Computed values

With r2SCAN+D3(BJ), we obtain for a 2D slab of 4Hb-TaSe2 (4-layer slab) (remark: doubtful: differences from other cells or methods may come from unequal k-meshes, smearings or other settings) a cleaving energy of 0.46 J/m^2.
Calculations on S1 Se1 W1 (space group P-6m2, #187) (lattice fixed to that of ReSSe) with HSE06 yield a calculated Eg^dir of 1.741 eV. As measured, S1 Se1 W1 (alloy, P63/mmc) has an optical gap of 1.77 eV (1 layer, micro-photoluminescence peak).